Compound & Space group & System & Functional & V/N [Å³ per atom] & measured \\
\hline
A-type La$_{2}$O$_{3}$ & - & (0001) biaxial strain, ε = +1.2% & PET-OMat-S (machine-learned potential) & 16.7 & unstrained La2O3 (Ia-3): volume = 18.62 Å³/atom (diffraction) \\
rhombohedral MnNi$_6$H$_3$ & R3 & - & r2SCAN & 8.2 & - \\
monoclinic Ca$_{2}$SrI$_{6}$ & C2/m, No. 12 & - & r2SCAN+rVV10 & 43.2 & - \\
hafnon (HfSiO$_{4}$) & - & - & PBEsol & 10.7 & volume = 10.73 Å³/atom (diffraction) \\
Pb2FeOsO6 & I4mm & - & PBE & 13.5 & - \\
Ca2HgAs2 & Cmc21 & - & r2SCAN+rVV10 & 24.9 & - \\
cubic BAs & F-43m & +0.8% biaxial strain in the (111) plane & GFN1-xTB (tight binding) & 13.2 & unstrained BAs (F-43m): volume = 13.63 Å³/atom (diffraction) \\
BaAl2Si2O8 & P-3c1 & - & PBEsol & 14.6 & BaAl2Si2O8 (P21/c): volume = 14.35 Å³/atom (diffraction) \\
hexagonal SnCsAs & P6$_{3}$mc, No. 186 & - & PBEsol+D3(BJ) & 33.1 & - \\
rhombohedral Cd$_{2}$SeTe & R3m, No. 160 & - & Stillinger-Weber (force field) & 30.7 & - \\
monoclinic Sn$_{2}$PbBr$_{2}$F$_{4}$ & C2/m, No. 12 & - & r2SCAN+rVV10 & 21.3 & - \\
cubic AlTaWTi & F$\bar{4}$3m, No. 216 & - & AM05 & 15.9 & - \\
tetragonal Al$_{2}$Ga$_{2}$Yb & I4/mmm, No. 139 & - & r2SCAN & 19.0 & - \\
tetragonal Be$_{4}$Pd$_{2}$Y & I4/mmm, No. 139 & - & PBEsol & 12.5 & - \\
Ag5Pb2O6 & C2/m & - & r2SCAN & 15.7 & Ag5Pb2O6 (P-31m): volume = 15.03 Å³/atom (diffraction) \\
La2SnS5 & Pbam & - & r2SCAN & 22.8 & - \\
orthorhombic IrLuB$_{2}$ & Pnma, No. 62 & - & r2SCAN & 12.0 & - \\
CrB-type VB & Cmcm, No. 63 & - & PET-OMat-S (machine-learned potential) & 9.1 & volume = 9.43 Å³/atom (diffraction) \\
tetragonal TiSrN$_{2}$ & P4/nmm, No. 129 & - & HSE06 & 14.4 & - \\
LiBO2 & P21/c & - & SevenNet-l3i5 (machine-learned potential) & 10.0 & volume = 9.26 Å³/atom (diffraction) \\
tetragonal InGaN$_{2}$ & P$\bar{4}$m2, No. 115 & - & PBEsol & 13.3 & - \\
hexagonal GaPdZr & P$\bar{6}$2m, No. 189 & - & r2SCAN & 17.4 & - \\
hexagonal HfZr$_{2}$C & P6$_{3}$/mmc, No. 194 & - & PBEsol & 17.9 & - \\
ZnInGaSe4 & I-4 & - & PBEsol & 24.9 & - \\